F_O in bismuth oxide in P2_1/c (Wyckoff position 4e (0.22, 0.56, 0.57), at the chemical potential limit most favorable to the defect) was studied in r²SCAN with HSE06 band edges (remark: further charges may be stable), where its defect formation energy at the valence band maximum (q = +1) equals -1.69 eV.
MnAl2O4 spinel in Fd-3m was studied in PBE+U (remark: in its own antiferromagnetic order), where its net magnetization equals 0.00 μB/atom.
Within r2SCAN meta-GGA, SrCeF6 in Fm-3m is found to have an electric field gradient Vzz at Sr of 0.00 ×10²¹ V/m², an electric field gradient Vzz at Ce of 0.00 ×10²¹ V/m², an electric field gradient Vzz at F of 3.55 ×10²¹ V/m² and an asymmetry parameter η of the F EFG tensor of 0.00.
Within GFN1-xTB (tight binding), ordered Sn0.25Si0.75 in Pmmn is found to have a wavenumber of the lowest-lying optical phonon at the Brillouin zone centre (negative if imaginary) of 57.24 cm⁻¹.
Within HSE06 hybrid DFT, F on O's site next to a vacancy of N in Si2N2O in Cmc21 (remark: F_O–v_N can rearrange into a lower defect; v_N can rearrange into a lower defect) is found to have a binding energy (EF at the CBM, positive if bound) of -0.41 eV.
Mo(110) on YTaO4(010) (M′-fergusonite structure) was studied in r²SCAN+rVV10 (remark: this method failed a lab check: a work of adhesion's change between two substrates), where its work of separation W_sep equals 1.37 J/m², its min(W_sep, 2γ_metal) equals 1.37 J/m² and its Young–Dupré contact angle equals 126 degrees.
Within r2SCAN meta-GGA, NiCoZrHf in F-43m is found to have a R(450 nm) of 42 %, a R(550 nm) of 46 %, a R(633 nm) of 51 % and a R(650 nm) of 51 %.
Within AMSET (on r²SCAN's bands), Ag2AsS2 in Pc is found to have a μe in the photodiode of 27.9 cm2/V·s and a photodiode hole mobility μh of 7.5 cm2/V·s.
Within r2SCAN meta-GGA, Sn3Pd12Ca in P4/mmm is found to have a total DOS at the Fermi energy calculated with SOC of 0.41 per eV per atom.
Rh4CrMg3 in P4/mmm was studied in r2SCAN meta-GGA, where its d(log moment)/d(log volume) equals 0.85 and its bulk modulus under hydrostatic loading equals 140 GPa.
Sc2Y3S7 in C2/m was studied in r2SCAN meta-GGA, where its yttrium 4d occupation number per atom equals 1.8, its scandium 3d occupation number per atom equals 1.7, its sulfur 3p occupation number per atom equals 4.8 and its centre of gravity of the occupied S 3p states with respect to the Fermi energy equals -4.39 eV.
Within PET-MAD-S 1.6+D3(BJ) (machine-learned potential), lithium metasilicate in Cmc2_1 (uniaxially strained by +2.4% along [010]) is found to have a V/N of 9.6 Å3/atom. Experimentally, unstrained Li2SiO3 (Cmc21) has a volume of 9.83 Å³/atom (298 K, diffraction).
HoPS in Pnma (for T = 600 K) was studied in r2SCAN meta-GGA, where its grain-interior phonon thermal conductivity parallel to a at 100 nm grain size equals 2.9 W m-1 K-1, its κL ∥ b (within one 100 nm grain) equals 3.5 W m-1 K-1 and its κL along c in a single 100 nm grain equals 1.2 W m-1 K-1.
chalcopyrite copper indium sulfide in I-42d was studied in r2SCAN meta-GGA, where its shear modulus G equals 27 GPa and its Young's modulus (Y) equals 73 GPa.
Within r²SCAN+rVV10, C6H6N4O8 in P-1 is found to have a V/N of 8.6 Å3/atom. In the lab, it shows a volume of 9.03 Å³/atom (200 K, diffraction).
AuK5P2 in P6_3/mmc was studied in r²SCAN+rVV10, where its potassium 3p occupation number per atom equals 6.0, its occupied K 3p band centre relative to the VBM equals -14.96 eV, its gold 5d occupation number per atom equals 9.7, its occupied Au 5d band centre relative to the VBM equals -4.12 eV, its phosphorus 3p occupation number per atom equals 4.6 and its occupied P 3p band centre relative to the VBM equals -1.12 eV.
Within r2SCAN meta-GGA, AgPt2B2 in I4/mmm (remark: metallic, and in good metals electrons carry most of the heat) is found to have a B/G of 2.91, a speed of sound (longitudinal) of 4.20 km/s, a vt of 2.04 km/s, an average sound speed v_avg of 2.29 km/s, a Debye temp. of 292 K and a theoretical minimum κL of 0.84 W m-1 K-1.
CsYCoS3 in Cmcm was studied in HSE06 hybrid DFT, where its theoretical energy gap equals 2.50 eV.
Within DFT (PBEsol), Zn2CsRbP2 in P-3m1 is found to have an orientationally averaged effective hole mass (harmonic average) of 0.185 mₑ, a shear modulus (VRH average) of 26.82 GPa, a Hill-averaged Young's modulus of 65.49 GPa, an elastic tensor component C11 of 105.3 GPa and an elastic tensor component C12 of 29.95 GPa.
Within r²SCAN+U, Mo2CrFrO8 in P-3m1 is found to have an E_form of -2.13 eV atom⁻¹.
Within r2SCAN meta-GGA, PtNi3Mg2 in P6_3/mmc is found to have a V/N of 13.8 Å3/atom.
Within r²SCAN + SOC, holes in TlBa2O7H7 in C2/c (remark: The holes are so heavy that they may hop rather than move in bands, which the calculation assumes) is found to have a 600 K Seebeck coefficient when doped to 1e+18 carriers per cubic centimeter of 762 μV K⁻¹, a 600 K Seebeck coefficient when doped to 1e+19 carriers per cubic centimeter of 564 μV K⁻¹, a 600 K Seebeck coefficient when doped to 1e+20 carriers per cubic centimeter of 365 μV K⁻¹ and a 600 K Seebeck coefficient when doped to 1e+21 carriers per cubic centimeter of 166 μV K⁻¹.
Within r2SCAN meta-GGA, TiCdNa2F8 in Cmmm is found to have an average partial charge on sodium by Bader partitioning of 0.91 e, an average partial charge on cadmium by Bader partitioning of 1.50 e, an average partial charge on titanium by Bader partitioning of 2.55 e and an average partial charge on fluorine by Bader partitioning of -0.73 e.
Within r2SCAN meta-GGA, Mg2NbN3 in C2/c (at 600 K) is found to have a κ_lat of 9.0 W m-1 K-1, a κ_lat without phonon-isotope scattering of 9.1 W m-1 K-1, a phonon thermal conductivity for a grain size of 100 nm of 6.0 W m-1 K-1, a thermal diffusivity due to phonons of 2.9 mm²/s, an isochoric volumetric heat capacity of 3.08 MJ/(m³ K) and a Cv-weighted anharmonic phonon linewidth as % of frequency of 3.1.
BaSbAs in P3m1 was studied in SevenNet-l3i5 (machine-learned potential) (remark: doubtful), where its V/N equals 33.5 Å3/atom.
Within r²SCAN+rVV10, BiSbO3 in Pnnm is found to have an elastic tensor component C11 of 41.5 GPa, an elastic tensor component C12 of 18.9 GPa, an elastic tensor component C13 of 17.6 GPa, an elastic tensor component C22 of 54.0 GPa, an elastic tensor component C23 of 16.5 GPa and an elastic tensor component C33 of 172 GPa.
MoZr2B6 in P6/mmm was studied in r2SCAN meta-GGA, where its compression modulus equals 260 GPa.
Al_Mg in B1 magnesium selenide was studied in r²SCAN with HSE06 band edges, where its ZPL (h⁺ capture at q = 0) equals 2.47 eV, its structural relaxation energy after a defect of charge 0 captures a hole equals 0.55 eV, its average vibrational quantum for hole capture by a center of charge 0 equals 24 meV, its lower bound on the HR factor for hole capture at charge 0 equals 22.6, its classical hole capture barrier (q = 0) equals 1.68 eV and its peak photon energy emitted if hole capture by the 0 charge state is radiative equals 1.92 eV.
Within r²SCAN+rVV10, LiCl (100)/tetragonal GeO2 (100) is found to have a work of separation W_sep of 0.198 J/m², a minimum distance across the interface d_min of 2.39 Å and an interfacial dipole shift of 0.143 eV.
pyrochlore lutetium stannate was studied in r2SCAN meta-GGA, where its compression modulus equals 192 GPa.
ZnCd2Se3 in Imm2 was studied in HSE06 + SOC, where its σa/τ (undoped, 900 K) equals 0.00022 ×10¹⁸ per Ω m s, its intrinsic b-axis conductivity per unit relaxation time (σb/τ) at T = 900 K equals 0.00021 ×10¹⁸ per Ω m s and its c-axis electrical conductivity per relaxation time σ/τ of the undoped material at 900 K equals 0.00021 ×10¹⁸ per Ω m s.
Within PET-OMat-S (machine-learned potential), TaNbPt3 in P4mm is found to have a V/N of 16.7 Å3/atom.